Calculated properties

crystal	space group	case	method	average volume per atom [A^3/atom]	lab value
Cu2In2SnSb	R3m, #160	-	TM	21.0	-
V5S4	I4/m, #87	-	DFT (PBEsol)	13.6	volume 14.47 Å³/atom (diffraction)
Cu4SnBi	F-43m, #216	-	WC	16.1	-
Na2Li2ZrO4	C2/m, #12	-	r2SCAN meta-GGA	12.0	-
Y2Ta4Al3C3	C2/c, #15	-	r2SCAN meta-GGA	16.0	-
Sc5ZrIn4	Pmmm, #47	-	r2SCAN meta-GGA	22.6	-
LaCd3Al2	P6/mmm	-	PET-OMat-S (machine-learned potential)	23.2	-
Fe5Ge	Cmmm, #65	-	r2SCAN meta-GGA	12.1	-
HfNbO4	Pc, #7	-	SevenNet-0 (machine-learned potential)	11.2	-
IrCu	R-3m, #166	-	r2SCAN meta-GGA	13.1	-
Sc2AsS	R-3m, #166	-	HSE12s	18.9	-
RbLi2BrCl2	Immm, #71	-	r2SCAN meta-GGA	24.5	-
Ba2Cu2SeSF2	P4mm, #99	-	r2SCAN meta-GGA	19.7	-
LaNi2Pd3	P6/mmm, #191	-	r2SCAN meta-GGA	16.8	-
Li16Nb2ON8	R-3	-	r2SCAN meta-GGA	9.5	-
Na2PtS2	Immm, #71	-	HSE06 hybrid DFT	20.1	-
LaNiO6I	P312, #149	-	CHGNet 0.3.0 (machine-learned potential)	13.8	-
Mg2AsN3	Cmc2_1, #36	-	HSE06 hybrid DFT	11.9	-
Ti2ReSSe5	Cm, #8	-	r2SCAN+D3(BJ)	20.5	-
ordered ZnSiP0.5SbAs0.5	P1, #1	P1 chemical order, 67% hetero-pairs	PET-MAD-S 1.6 (machine-learned potential)	23.6	-
La4Ir3Ga	Pmm2	at 3 GPa	r2SCAN meta-GGA	24.1	-
CaAu7Zn5	Imm2, #44	-	r2SCAN meta-GGA	17.1	-
HfMoNb	P4/nmm, #129	-	r2SCAN meta-GGA	18.4	-
C21H30CuF6Sb	R3	-	r2SCAN+rVV10	8.4	-